{"compound": "SrTa4O11", "space_group": "P6322", "system": "at 4 GPa", "method": "ωB97X", "calculated energy band gap [eV]": 10.30}
{"compound": "MgSeO3", "space_group": "Pnma", "method": "HSE06+D3", "calculated energy band gap [eV]": 5.65}
{"compound": "La1.792In0.208O3", "space_group": "Ia-3", "system": "random alloy", "method": "HSE", "calculated energy band gap [eV]": 4.52}
{"compound": "La3RuCu", "space_group": "C2/m", "method": "r²SCAN", "calculated energy band gap [eV]": 0.00}
{"compound": "Na3Li2IrO6", "space_group": "C2/m", "method": "HSE", "calculated energy band gap [eV]": 0.58}
{"compound": "scheelite-type YVO4", "experiment": "YVO4 (I41/amd): band gap = 3.8 eV", "method": "evGW@r²SCAN", "calculated energy band gap [eV]": 5.80}
{"compound": "Zn4Ga", "space_group": "R-3m", "method": "r²SCAN", "calculated energy band gap [eV]": 0.00}
{"compound": "alpha-NiS", "experiment": "band gap = 0.15 eV (hexagonal NiAs-type, low-temperature phase, single crystal, optical reflectivity)", "method": "GGA-PBEsol", "calculated energy band gap [eV]": 0.00}
{"compound": "ScMoN3", "space_group": "Ama2", "system": "+3% equibiaxial strain in (100)", "method": "DD-RSH-CAM", "calculated energy band gap [eV]": 1.96}
{"compound": "Ca2CdBi2", "space_group": "Cmc21", "method": "PBEsol+D3(BJ)", "calculated energy band gap [eV]": 0.00}
{"compound": "KZn2H5", "space_group": "Pnma", "method": "DD-r²SCANH with spin-orbit coupling", "calculated energy band gap [eV]": 6.19}
{"compound": "Heusler MnCo2Sn", "system": "uniaxial [110] strain of -1.5%", "method": "HSE", "calculated energy band gap [eV]": 0.00}